{"formula": "BeNiO3", "sg": "P63/mmc, hexagonal", "xc": "r²SCAN+U", "magnetization M [μB per atom]": 0.00}
{"formula": "orthorhombic GeSr2", "sg": "Pnma, orthorhombic", "case": "p-type carriers", "xc": "HSE06 + SOC", "S (300 K, doping 1e+18 cm⁻³) [μV/K]": 504, "S (300 K, doping 1e+19 cm⁻³) [μV/K]": 307, "S (300 K, doping 1e+20 cm⁻³) [μV/K]": 131, "S (300 K, doping 1e+21 cm⁻³) [μV/K]": 37}
{"formula": "Al2Ge2O8Sr", "sg": "P-3, trigonal", "xc": "GW (G0W0 from r²SCAN)", "calculated largest gap near EF [eV]": 6.717, "calculated E_LUMO − E_HOMO [eV]": 6.717}
{"formula": "Im-3m Mo(110) on I4/mcm Hf2Si(211)", "xc": "r²SCAN+rVV10", "work of separation per unit area [J/m^2]": 4.90, "smallest cross-interface atomic separation [Å]": 2.48, "contact potential difference Φ(film) − Φ(substrate) [eV]": 0.38}
{"formula": "As3Cd2PSn2", "sg": "C2, monoclinic", "case": "(40-1) face", "xc": "r2SCAN", "surface energy σ [J/m^2]": 0.67}
{"formula": "Nb2N", "sg": "P63/mmc", "xc": "TM", "average volume per atom [A^3/atom]": 13.5}
{"formula": "Sm3InN", "sg": "Pm-3m", "xc": "r2SCAN", "highest phonon frequency ω_max [cm⁻¹]": 434, "mean phonon frequency [cm⁻¹]": 158, "Debye temperature from the first moment of the phonon density of states [K]": 302, "largest frequency gap in the phonon band structure [cm⁻¹]": 133, "zero-point energy [meV/atom]": 29.3, "cV(298 K) [J/g·K]": 0.201}
{"formula": "spinel Ga2O4Zn", "case": "uniaxial [001] strain of +0.8%", "xc": "r2SCAN", "average volume per atom [A^3/atom]": 10.4}
{"formula": "As3Bi2Sn", "sg": "I4/mmm, tetragonal", "xc": "r²SCAN+rVV10", "Re(ε) at 633 nm": -46, "ε2 at 633 nm": 24}
{"formula": "CaLa2MnO6", "sg": "R-3, rhombohedral", "xc": "r²SCAN+U", "main component Vzz of the EFG tensor at O [×10²¹ V/m²]": 4.77, "O quadrupolar asymmetry parameter ηQ": 0.64, "size of the O NMR quadrupolar coupling CQ [MHz]": 2.95, "highest nuclear quadrupole resonance frequency of oxygen [MHz]": 0.829}
{"formula": "Al3FePd2Ti3", "sg": "P-62m, hexagonal", "xc": "r2SCAN", "average Bader volume of Ti [Å³]": 11.0, "average Bader volume of Fe [Å³]": 18.7, "average Bader volume of Pd [Å³]": 23.9, "average Bader volume of Al [Å³]": 11.8}
{"formula": "Sc3Zn", "sg": "Immm", "xc": "r2SCAN", "Sc 3d partial density of states at the Fermi level per eV per Sc atom": 0.84, "Zn 3d partial density of states at the Fermi level per eV per Zn atom": 0.016}
{"formula": "CdHg2S3", "sg": "Cm, monoclinic", "case": "neutral mercury on the sulfur site (HgS) (next to 1 Cd and 3 Hg), periodic cell with 30 atoms", "xc": "PBEsol", "mean outward displacement of first-shell atoms from the defect site [Å]": 0.277, "largest displacement magnitude among host-lattice atoms [Å]": 0.447}
{"formula": "Co6Fe2NiY3", "sg": "R-3m, rhombohedral", "xc": "WC", "magnetization M [μB per atom]": 0.96}
{"formula": "MgSe3Zn2", "sg": "Imm2, orthorhombic", "xc": "Boltzmann equation in r²SCAN+rVV10", "off-diagonal fraction κOD/κL at room temperature (BTE, r2SCAN) [%]": 0.80, "lattice thermal conductivity anisotropy ratio κ_max/κ_min at room temperature (BTE, r2SCAN)": 1.16, "lattice thermal conductivity along the least conductive direction at room temperature (dispersion-corrected r2SCAN) [W/m·K]": 12.81, "mean relative spectral width of the phonon modes at room temperature from Boltzmann transport theory at the r²SCAN level [%]": 0.90, "average κL at room temperature (BTE, r2SCAN) [W/m·K]": 13.51, "experimental value": "MgSe3Zn2 (alloy, P63mc): thermal conductivity 2.287 W/(m K) (295 K, photopyroelectric calorimetry)"}
{"formula": "Cl4MgNa2", "sg": "Pbam, orthorhombic", "xc": "r2SCAN", "average Na Bader charge [e]": 0.89, "average Mg Bader charge [e]": 1.74, "average Cl Bader charge [e]": -0.88}